DFT results

When rhombohedral Li3MoO5 (R-3m) is calculated with r2SCAN+rVV10, the volume is 11.6 Å³ per atom.
When P-62m SrAs(10-10) on P6322 CaTa4O11(10-12) is calculated with r2SCAN+rVV10, the shortest distance across is 2.36 Å.
We ran MACE-MPA-0 (machine-learned potential) on tetragonal CaNiN (calcium nickel nitride) (P4/mmm) and found that its energy of formation is -0.68 eV per atom.
When C54 titanium disilicide is calculated with r2SCAN, the bulk modulus is 149 GPa. Experimentally, it has a bulk modulus of 148.9 GPa (single crystal, Hill average of Nakamura's measured elastic constants).